Calculated properties

According to r2SCAN+rVV10, AsInS4 in I-4, no. 82 (at a temperature of 600 K) has a frequency below which heat is carried in 100 nm grains (50%) of 39 cm-1 and a frequency below which heat is carried in 100 nm grains (90%) of 66 cm-1. At the LDA level, Bi substituting for Ti in MgLu2TiO6 in P21/c (1 in 4) (remark: doubtful: it includes the strain energy of another functional's geometry) shows a substitution energy of 8.5 eV. At the r2SCAN+rVV10 level, C21H28Cl6O3 in P1, no. 1 shows an elastic constant (C11) of 18.6 GPa, an elastic constant (C12) of 6.9 GPa, an elastic constant (C13) of 8.8 GPa, an elastic constant (C22) of 19.2 GPa, an elastic constant (C23) of 10.6 GPa and an elastic constant (C33) of 29.0 GPa. At the r2SCAN+rVV10 level, C7H7KO6S in P-1, no. 2 shows a field gradient Vzz (K) of 1.49 ×10²¹ V/m², a field gradient's asymmetry (K) of 0.18, a quadrupole coupling size (K) of 2.18 MHz, a highest NQR line (K) of 1.10 MHz, a field gradient Vzz (S) of -1.26 ×10²¹ V/m² and a field gradient's asymmetry (S) of 0.96. According to r2SCAN+rVV10, Na2Pa2PuSe6 in C2/m, no. 12 has a sizes of spin moments (with spin-orbit coupling, Pa) of 1.03 μB, a sizes of spin moments (with spin-orbit coupling, Pu) of 4.89 μB and a net spin moment (with spin-orbit coupling) of 7.69 μB per formula unit. At the PBEsol level, InGaAl3N5 in R3m shows a lowest optical phonon at the zone centre (negative if imaginary) of 74.94 cm⁻¹. At the r2SCAN+rVV10 level, B2C8HgN8 in P-3m1, no. 164 shows an energy above hull of 680 meV/atom, a cohesive energy of 5.60 eV/atom, a density of 2.31 g/cm³ and a formation energy with spin-orbit coupling of 0.371 eV/atom. At the r2SCAN level, Ni3Zn4 in P63/m, no. 176 shows a computed band gap of 0.0 eV. According to r2SCAN with HSE06 band edges, Al_Ge in tetragonal GeO2 (remark: further charges may be stable) has a unpaired electrons (charge 0) of 1 and a unpaired electrons (charge -1) of 0.00. At the r2SCAN level, Au2CaGa2 in I4/mmm, no. 139 shows a quadrupole coupling size (Ga) of 11.1 MHz and a highest NQR line (Ga) of 5.55 MHz. According to r2SCAN+rVV10, Si19C42H39 glass (1.984 g/cc) (remark: a learned potential made the glass) has a pressure of 0.9 GPa. In experiments on CsYCdSe3 (Cmcm), the optical gap is 2.54 eV (for light along the 11.1 Å axis, at an unstated temperature, by optical absorption, on a single crystal). According to PBEsol, CsYCdSe3 in Cmcm has a computed band gap of 2.1 eV.